Computed values

With a hybrid's calculation of manganese's light (HSE06 ΔSCF on r²SCAN+U's structure, scaled to measurement), we obtain for CaTiO3 (space group R-3) a photon energy of Mn(II) emission of 2.001 eV.
Calculations on Cs₄Ca₃F₁₀ (space group I4/mmm, No. 139) with a hybrid's calculation of manganese's light (HSE06 ΔSCF on r²SCAN+U's structure, scaled to measurement) yield a photon energy of Mn(II) emission of 2.235 eV.
Calculations on ilmenite-type magnesium metagermanate (space group R3̄, No. 148) with a hybrid's calculation of manganese's light (HSE06 ΔSCF on r²SCAN+U's structure, scaled to measurement) yield a photon energy of Mn(II) emission of 1.802 eV.
Calculations on Mg4Nb2O9 (space group P-3c1) with a hybrid's calculation of manganese's light (HSE06 ΔSCF on r²SCAN+U's structure, scaled to measurement) yield a photon energy of Mn(II) emission of 1.364 eV.
Calculations on ZnGeTeO₆ (space group P312, No. 149) with a hybrid's calculation of manganese's light (HSE06 ΔSCF on r²SCAN+U's structure, scaled to measurement) yield a photon energy of Mn(II) emission of 2.1 eV.
With a hybrid's calculation of manganese's light (HSE06 ΔSCF on r²SCAN+U's structure, scaled to measurement), we obtain for CaCdBe(SO₄)F₄ (space group I4̄m2, No. 119) (ion: Mn2+, site: Ca) a photon energy of Mn(II) emission of 2.68 eV.
Calculations on CaCO3 (space group P321) with a hybrid's calculation of manganese's light (HSE06 ΔSCF on r²SCAN+U's structure, scaled to measurement) yield a photon energy of Mn(II) emission of 2.012 eV.
With a hybrid's calculation of manganese's light (HSE06 ΔSCF on r²SCAN+U's structure, scaled to measurement), we obtain for Ca₃Ta₂O₈ (space group I4₁/a, No. 88) a photon energy of Mn(II) emission of 2.33 eV.
With a hybrid's calculation of manganese's light (HSE06 ΔSCF on r²SCAN+U's structure, scaled to measurement), we obtain for Ag₂ZnCl₄ (space group Pnma, No. 62) a photon energy of Mn(II) emission of 2.32 eV.
With a hybrid's calculation of manganese's light (HSE06 ΔSCF on r²SCAN+U's structure, scaled to measurement), we obtain for Mg₂GaSbO₆ (space group R3, No. 146) a photon energy of Mn(II) emission of 1.779 eV.
Calculations on SrLaMgTaO6 (space group P21) with a hybrid's calculation of manganese's light (HSE06 ΔSCF on r²SCAN+U's structure, scaled to measurement) yield a photon energy of Mn(II) emission of 1.52 eV.